Computed values

TiSiN2O in Cm; DFT-PBE; static dielectric constant: 15.2
C15 SrPd2, pH: 7; a Pourbaix diagram (r2SCAN, with tabulated energies of ions and oxides); Gibbs free energy relative to the stable Pourbaix phases at 1.23 V and pH 7: 2.57 eV per atom; fraction of non-O, non-H atoms dissolved or released as gas at pH 7 and 1.23 V: 33 %; volume ratio of oxygen-containing solid products to the parent phase at pH 7 and 1.23 V: 0.8
CsIr in Cmcm; DFT-PBE; ρ: 7.29 g/cc; decomposition energy ΔEd (compound minus competing phases): 540 meV/atom; energy of cohesion: 3.49 eV per atom; N(EF): 0.42 per eV per atom
BaMg2Sb2 in P-3m1, under 4.5 GPa pressure; GW (G0W0 from PBE); calculated lowest direct band-gap energy E_dir: 2.076 eV
Ba2RhH4 in I4/mmm; DFT (r2SCAN); resistivity ρ at 300 K: 22.4 μΩ-cm
KNiFeF6 in P42/mmc; r2SCAN+U; enthalpy of formation: -2.64 eV per atom
zinc-blende GaAs in F-43m; DFT-PBEsol; calculated lowest direct band-gap energy E_dir: 0.420 eV [experiment: band gap 1.42 eV (sphalerite, 298 K)]
ThNiC in P42/mmc; DFT (r2SCAN); mean atomic volume: 16.7 A^3/atom
K2RhC6Sb2 in P-3m1; DFT (r2SCAN); resistivity ρ at 300 K: 24.7 μΩ-cm
Li2CaGeO4 in I-42m; DFT (r2SCAN); enthalpy of formation: -2.43 eV per atom
Cs3Co2O5 in P1; r2SCAN+U; largest atomic magnetic moment: 2.89 μB; net magnetization: 0.06 T; energy change from FM to the most stable non-FM ordering: -248.4 meV per magnetic atom
Y4CI5 in C2/m; r2SCAN+rVV10; Drude plasma energy (maximum over directions): 2.57 eV; plasma frequency anisotropy ωp,max/ωp,mid: 2.4
PtGeS in Pca21; DFT (r2SCAN); conduction-band effective mass: 0.27 m₀
LiGeSb in F-43m, wavelength: 250, thickness: 10; r2SCAN, from the optical spectrum; conduction-electron plasma energy: 3.71 eV
AgFe2OF5 in Imma; r2SCAN+U; enthalpy of formation: -2.07 eV per atom
Li3As in Fm-3m; DFT-PBEsol; bulk modulus B: 40 GPa
SrLaMn2O6 in R32; DFT (r2SCAN); mean atomic volume: 11.4 A^3/atom
GaAl2PSb2 in P3m1; PET-OMAD-S (machine-learned potential); modulus of rigidity (Hill average): 29.74 GPa; E_Hill: 76.16 GPa; elastic stiffness coefficient c11: 102.2 GPa; elastic stiffness coefficient c12: 37.77 GPa; elastic stiffness coefficient c13: 31.61 GPa; elastic stiffness coefficient c33: 113.8 GPa
CaMg2N2 in P-3m1; DFT (r2SCAN); magnetization M: 0.00 μB per atom
KLaO2 in R-3m; r2SCAN, at 300 K with vibrations; phonon-corrected volume V at room temperature from the r2SCAN meta-GGA: 18.89 A^3/atom [experiment: volume 18.49 Å³/atom (diffraction)]
hexagonal YAlO3 in P63/mmc; DFT-PBE; magnetization M: 0.00 μB per atom
Li2PdTl in F-43m; DFT (r2SCAN); ρ: 8.11 g/cc; decomposition energy ΔEd (compound minus competing phases): -27 meV/atom; energy of cohesion: 2.72 eV per atom; N(EF): 0.35 per eV per atom
cubic SrVO3 in Pm-3m; DFT (r2SCAN); enthalpy of formation: -3.04 eV per atom
CoTe2 in P-3m1; r2SCAN+rVV10; plasma frequency maximized over polarization directions: 5.13 eV; mean in-plane plasma energy ħω_p: 5.13 eV